Simulation summary

Calculations on ZrSr6O8 [Fm-3m, #225] with SevenNet-l3i5 (machine-learned potential) yield a shear modulus (Hill average) of 53.14 GPa, a Young's modulus (Hill average) of 132.6 GPa, an elastic constant C11 of 159.2 GPa, an elastic constant C12 of 51.82 GPa, an elastic constant C44 of 52.76 GPa and a Poisson's ratio (Hill average) of 0.248.
Calculations on AlGaIn2P4 [Pmm2, #25] with r²SCAN yield a volume of 23.0 Å³/atom.
Calculations on Mn12Ti [P-4m2, #115] with r²SCAN yield a nearest neighbours (Mn–Mn) of 2.47 Å and a nearest neighbours (Ti–Mn) of 2.91 Å.
With TASK, we obtain for BaCaIn2AsP [C2/m] an electron effective mass of 0.40 m_e.
With PET-MAD-S 1.6 (machine-learned potential), we obtain for BeZnSn2As4 [I-42m] an elastic constant C44 of 46.85 GPa, a Poisson's ratio (Hill average) of 0.249, a longitudinal speed of sound in a polycrystal of 4.532 km/s, a transverse speed of sound in a polycrystal of 2.620 km/s and an elastic Debye temperature of 301.0 K.
With HSE06 with spin–orbit coupling, we obtain for free holes in MgLa2O4 [I4/mmm, #139] a Seebeck coefficient at 600 K (doping 1e+18 per cm³) of 754 μV/K, a Seebeck coefficient at 600 K (doping 1e+19 per cm³) of 555 μV/K, a Seebeck coefficient at 600 K (doping 1e+20 per cm³) of 358 μV/K and a Seebeck coefficient at 600 K (doping 1e+21 per cm³) of 169 μV/K.
With GGA-PBEsol, we obtain for Ca4SrBaSeTe5 [C2/m, #12] (superlattice with 2/2 periodicity) a volume of 32.7 Å³/atom.
Calculations on Sn5SSe3Te [I4mm, #107] (at 1 GPa) with GGA-PBEsol yield a volume of 26.4 Å³/atom.
Calculations on Rb2PtSeS [Imm2] with r2SCAN+rVV10 yield a hole mass (along a) of 0.71 m_e, a hole mass (along c) of 1.4 m_e and a hole mass (along b) of 11 m_e.
With HSE06 with spin–orbit coupling, we obtain for free holes in LaAs2 (lanthanum diarsenide) [P21/c, #14] a Seebeck coefficient at 300 K (doping 1e+18 per cm³) of 459 μV/K, a Seebeck coefficient at 300 K (doping 1e+19 per cm³) of 266 μV/K, a Seebeck coefficient at 300 K (doping 1e+20 per cm³) of 98 μV/K and a Seebeck coefficient at 300 K (doping 1e+21 per cm³) of 31 μV/K.
Calculations on In2CoLa [Cmcm, #63] with r²SCAN yield a reflectance (450 nm) of 50 %, a reflectance (550 nm) of 52 %, a reflectance (633 nm) of 51 % and a reflectance (650 nm) of 51 %.
Calculations on GaHo4SbS9 [Aea2, #41] with r²SCAN (remark: 4f levels left out) yield a calculated band gap of 2.61 eV.
Calculations on MoNbW2C2 [Pm] with HISS yield a density of states within about 0.2 eV of the Fermi level of 0.333 states/eV per atom.
With r²SCAN, we obtain for pseudowollastonite-type YSiO2N [C2/c, #15] a volume of 13.0 Å³/atom. In experiments on it, the volume is 12.93 Å³/atom (296 K, diffraction).
With a learned potential, we obtain for glassy Si0.39Y0.38La0.23O1.28N0.28 a density of 4.661 g/cm³, a number density of 70.995 atoms/nm³ and a mean coordination of the cations of 5.718.
Calculations on Ga4NP2As [Pm, #6] with GGA-PBEsol yield a volume of 18.2 Å³/atom.
Calculations on C5H2Br2S3 [P21/c] with HSE yield a calculated least direct gap of 3.81 eV and a calculated band gap with spin-orbit coupling of 3.75 eV.
With r²SCAN, we obtain for V4C3 [R-3m] an interband ε2 (0.5 eV) of 76, an interband ε2 (0.75 eV) of 49, an interband ε2 (1 eV) of 38, an interband ε2 (1.25 eV) of 50, an interband ε2 (1.5 eV) of 36 and an interband ε2 (2 eV) of 28.
With r²SCAN, we obtain for elpasolite SmNaRb2F6 a bulk modulus of 39 GPa.
Calculations on BaHAt (100) [P4/nmm, #129] (14.2 Å thick) with r²SCAN yield a surface energy of 0.37 J/m2.
With r2SCAN+rVV10, we obtain for amorphous Hf89Ta11 oxide (remark: a learned potential made the glass) a density of 9.35 g/cm³.
Calculations on InTaCo2 [Fm-3m, #225] with r²SCAN yield a formation energy of -0.14 eV/atom.
Calculations on PdBrCl3 [P1, #1] with r2SCAN+rVV10 shifted to the HSE06 gap yield a calculated onset above band gap of 0.08 eV, an onset of direct absorption at 10 per μm of 1.72 eV, a direct absorption at 589 nm of 15 per μm and an efficiency of an ideal solar cell 0.5 μm thick by direct absorption of 27.2 %.
Calculations on InLa2SbO7 [Imma, #74] with r²SCAN yield an electronic permittivity of 4.18, an ionic permittivity of 13.0, a refractive index of 2.05, a birefringence of 0.007, a reflectance below the gap of 0.118 and an electronic polarisability of 19.1 Å³ per formula unit.